Computed values

compound & symmetry & case & method & volume [Å³/atom] & experiment \\
\hline
Ti2CoNi & Pm-3m & - & r²SCAN & 13.4 & - \\
CoCr$_{9}$B$_{6}$ & I4/m, No. 87 & - & r²SCAN & 9.1 & - \\
Nb$_{7}$Ta$_{2}$ & C2/m, No. 12 & - & r²SCAN & 18.0 & - \\
AgBr$_{3}$ & R$\bar{3}$m, No. 166 & - & r²SCAN & 31.3 & - \\
Mo$_{14}$TiZr & Cmmm, No. 65 & - & r²SCAN & 15.9 & - \\
InPu & P4/mmm, No. 123 & - & r²SCAN & 26.0 & - \\
perovskite-type Rh$_{3}$HoB & - & - & r²SCAN & 14.4 & volume 14.30 Å³/atom (diffraction) \\
BiSb$_{3}$Te$_{6}$ & Pm, No. 6 & - & PET-OMat-S+D3(BJ) (machine-learned potential) & 32.4 & - \\
GaYbRbTe$_{3}$ & Cmcm, No. 63 & - & r2SCAN+rVV10 & 34.9 & - \\
Re2GaC & P63/mmc & at 2.5 GPa & CHGNet 0.3.0 (machine-learned potential) & 12.5 & - \\
caesium silver bismuth bromide double perovskite & - & - & r2SCAN+rVV10 & 35.5 & - \\
Hf$_{2}$Y$_{4}$As$_{5}$P & Cm, No. 8 & +1.2% [010] uniaxial strain & GGA-PBEsol & 21.8 & - \\
ScNaSe$_{2}$ & P$\bar{3}$m1, No. 164 & - & MS2 & 23.1 & - \\
Rh$_{5}$Mo$_{3}$ & Amm2, No. 38 & - & r²SCAN & 14.2 & - \\
In$_{2}$NiO$_{4}$ & Fd$\bar{3}$m, No. 227 & ferromagnetic configuration & GGA-PBEsol & 12.6 & - \\
Sr11Os4O24 & C2/c & - & r²SCAN & 14.1 & volume 14.42 Å³/atom (diffraction) \\
ZnSr$_{2}$SeO$_{6}$ & Fm$\bar{3}$m, No. 225 & - & MACE-MPA-0+D3(BJ) (machine-learned potential) & 11.9 & - \\
Ag$_{3}$LiNa$_{2}$C$_{6}$ & R32, No. 155 & - & r²SCAN & 19.6 & - \\
TlSrTbBr6 & P-31c & - & r2SCAN+rVV10 & 37.3 & - \\
CuCoTi$_{4}$ & P4/mmm, No. 123 & (110) biaxial strain, ε = -0.5% & PET-OMat-S (machine-learned potential) & 14.8 & - \\
CuNi$_{2}$Si$_{2}$ & P2$_{1}$/m, No. 11 & - & r²SCAN & 12.0 & - \\
GaCoSc$_{2}$ & P4/mmm, No. 123 & - & r2SCAN+rVV10 & 17.1 & - \\
ScCa$_{3}$NSb$_{2}$ & Immm, No. 71 & +0.5% [010] uniaxial strain & MACE-MPA-0 (machine-learned potential) & 24.6 & - \\
SnCa$_{3}$Se$_{4}$ & P4/mmm, No. 123 & - & GGA-PBEsol & 25.7 & - \\
Li$_{5}$YF$_{8}$ & I$\bar{4}$m2, No. 119 & - & GGA-PBEsol & 10.0 & - \\
Cu$_{2}$VZrGe$_{4}$ & P4mm, No. 99 & - & HSE12s & 15.1 & - \\
Mo$_{13}$W$_{3}$ & Amm2, No. 38 & - & r²SCAN & 15.7 & - \\
K4Cd2SnGe & Amm2 & - & r²SCAN & 35.8 & - \\
NbRu4Zn2Ge & P4/mmm & - & HSE & 13.8 & - \\
disilver carbonate (Ag$_{2}$CO$_{3}$) & P2$_{1}$/m, No. 11 & - & r2SCAN+D4 & 12.2 & volume 12.57 Å³/atom (diffraction) \\
SrLaMn2O6 (half-doped LSMO) & I-42m & - & r2SCAN+U & 11.5 & - \\
SnCaKRbO$_{4}$ & P2/m, No. 10 & (001) biaxial strain, ε = +3% & PET-OMat-S (machine-learned potential) & 16.7 & - \\